Computed values

TmPO4 in I41/amd / LDA / modulus of elasticity in shear (isotropic): 78.2 GPa / aggregate Young's modulus: 205 GPa / Poisson's ratio of a randomly oriented polycrystal: 0.309 / elastic constant C11: 339 GPa / elastic constant C12: 41.5 GPa / elastic constant C13: 114 GPa; vs expt.: Young's modulus 162 GPa (polycrystal, 98% dense), Poisson's ratio 0.303 (polycrystal, 98% dense)
holmium(III) phosphate in #141 / r2SCAN+D4 / modulus of elasticity in shear (isotropic): 71.4 GPa / aggregate Young's modulus: 187 GPa / Poisson's ratio of a randomly oriented polycrystal: 0.309 / elastic constant C11: 310 GPa / elastic constant C12: 33.3 GPa / elastic constant C13: 106 GPa; vs expt.: Young's modulus 170 GPa (polycrystal, 98% dense), Poisson's ratio 0.299 (polycrystal, 98% dense)
calcium subnitride in #166 / vdW-DF2 / modulus of elasticity in shear (isotropic): 15.0 GPa / aggregate Young's modulus: 39.3 GPa / Poisson's ratio of a randomly oriented polycrystal: 0.309 / elastic constant C11: 99.3 GPa / elastic constant C12: 27.5 GPa / elastic constant C13: 6.1 GPa
orthorhombic calcium zirconium trioxide in #62 / r2SCAN+rVV10 / modulus of elasticity in shear (isotropic): 94.3 GPa / aggregate Young's modulus: 238 GPa / Poisson's ratio of a randomly oriented polycrystal: 0.262 / elastic constant C11: 317 GPa / elastic constant C12: 93.4 GPa / elastic constant C13: 122 GPa; vs expt.: Young's modulus 180 GPa (ceramic)
BGO (bismuth orthogermanate) / LDA / modulus of elasticity in shear (isotropic): 46.4 GPa / aggregate Young's modulus: 113 GPa / Poisson's ratio of a randomly oriented polycrystal: 0.213 / elastic constant C11: 133 GPa / elastic constant C12: 31.8 GPa / elastic constant C13: 31.8 GPa; vs expt.: C11 115.8 GPa (single crystal, 298 K), C12 27 GPa (single crystal, 298 K)
palladium monohydride in #225 / AM05 / modulus of elasticity in shear (isotropic): 49.8 GPa / aggregate Young's modulus: 138 GPa / Poisson's ratio of a randomly oriented polycrystal: 0.387 / elastic constant C11: 246 GPa / elastic constant C12: 182 GPa / elastic constant C13: 182 GPa
stibnite (diantimony trisulfide) / vdW-DF-cx / modulus of elasticity in shear (isotropic): 19.3 GPa / aggregate Young's modulus: 48.6 GPa / Poisson's ratio of a randomly oriented polycrystal: 0.257 / elastic constant C11: 40.3 GPa / elastic constant C12: 19.2 GPa / elastic constant C13: 15.6 GPa
LiIn in Fd-3m / AM05 / modulus of elasticity in shear (isotropic): 13.6 GPa / aggregate Young's modulus: 36.3 GPa / Poisson's ratio of a randomly oriented polycrystal: 0.336 / elastic constant C11: 41.3 GPa / elastic constant C12: 34.7 GPa / elastic constant C13: 34.7 GPa; vs expt.: C11 55.89 GPa (single crystal, 293 K, ultrasonic), C12 41.69 GPa (single crystal, 293 K, ultrasonic)
Ta2AlC MAX phase in P63/mmc / revPBE / modulus of elasticity in shear (isotropic): 121 GPa / aggregate Young's modulus: 299 GPa / Poisson's ratio of a randomly oriented polycrystal: 0.237 / elastic constant C11: 333 GPa / elastic constant C12: 113 GPa / elastic constant C13: 124 GPa; vs expt.: shear modulus 121 GPa (211 MAX phase), Young's modulus 292 GPa (211 MAX phase), Poisson's ratio 0.2 (211 MAX phase)
hexagonal chromium(I) hydride in #194 / rVV10 / modulus of elasticity in shear (isotropic): 157 GPa / aggregate Young's modulus: 387 GPa / Poisson's ratio of a randomly oriented polycrystal: 0.236 / elastic constant C11: 427 GPa / elastic constant C12: 164 GPa / elastic constant C13: 141 GPa
rock-salt BaS in Fm-3m / r2SCAN+rVV10 / modulus of elasticity in shear (isotropic): 26.6 GPa / aggregate Young's modulus: 67.0 GPa / Poisson's ratio of a randomly oriented polycrystal: 0.261 / elastic constant C11: 106 GPa / elastic constant C12: 17.1 GPa / elastic constant C13: 17.1 GPa